We ran HSE06 on Ca1 Co1 O12 P4 [C2/c] and found that its calculated band gap Eg is 5.02 eV.
When Nd2BiN [P4/nmm] is calculated with r2SCAN+rVV10 (remark: 4f levels left out), the calculated band gap Eg is 0.00 eV.
When MgPb3Sn2Te6 [C2/m] is calculated with optB86b-vdW, the calculated band gap Eg is 0.58 eV.
When Ag1 F6 Nb1 [P-31c] is calculated with HSE06, the calculated band gap Eg is 4.47 eV.
We ran HSE06 on O12 Pb1 Rb2 U3 [R-3m] and found that its calculated band gap Eg is 3.11 eV.
When La1 Na1 O4 Ti1 [Cmc2_1] is calculated with HSE06, the calculated band gap Eg is 3.74 eV.
We ran HSE06 on Cd1 Na2 O4 Si1 [Pc] and found that its calculated band gap Eg is 4.18 eV.
We ran HSE06 on F5 Na1 O1 Y2 [P3m1] and found that its calculated band gap Eg is 7.60 eV.
When Cd1 Cl2 [R-3m] is calculated with vdW-DF-cx, the calculated band gap Eg is 3.54 eV. Measurements on it find a band gap of 6.4 eV (single crystal, near-normal-incidence reflectance).
When Ga1 In2 P2 Sb1 [I-4m2] (at 1 GPa) is calculated with HSEsol, the calculated band gap Eg is 0.77 eV.
When Bi4 Pb7 Se13 [C2/m] (on the r2SCAN+rVV10 structure) is calculated with G0W0 from HSE06, the calculated band gap Eg is 1.01 eV. As measured, it has a band gap of 0.29 eV (monoclinic).
When Dy1 Fe1 Ge2 O7 [C2/m] is calculated with HSE06 (remark: 4f levels left out), the calculated band gap Eg is 4.17 eV.
When TiRh2 [Pnma] is calculated with r²SCAN, the calculated band gap Eg is 0.00 eV.
We ran HSE06 on La2 Ni1 O6 Sn1 [P2_1/c] and found that its calculated band gap Eg is 4.76 eV.
We ran r²SCAN on Cs1 F2 Hg1 [P4/mmm] and found that its calculated band gap Eg is 2.23 eV.
When a (11-20)-cut slab of C1 F2 Y2 (about 7 Å thick (on the ordered crystal's own axes)) is calculated with HSE06, the calculated band gap Eg is 1.82 eV.
When Al1 Cd1 Sb1 Se1 [Cc] is calculated with HSE06, the calculated band gap Eg is 1.52 eV.
When Be1 I4 K1 Rb1 [P2_1/m] is calculated with HSE06, the calculated band gap Eg is 4.95 eV.
When MgAu3In [P21/m] is calculated with r²SCAN, the calculated band gap Eg is 0.00 eV.
When Bi1 Zr1 [P6_3/mmc] is calculated with r²SCAN, the calculated band gap Eg is 0.00 eV.
When C6H4N2Se [P21/c] (at 3 GPa) is calculated with DD-RSH-CAM, the calculated band gap Eg is 5.25 eV.
We ran HSE06 on B2 O5 Tl2 Zn1 [C2/c] and found that its calculated band gap Eg is 4.02 eV.
When Cl4 Cs2 I2 Ta1 [I4/mmm] is calculated with HSE06, the calculated band gap Eg is 0.97 eV.
When Ba3InGaGe2 [Imm2] is calculated with r²SCAN, the calculated band gap Eg is 0.00 eV.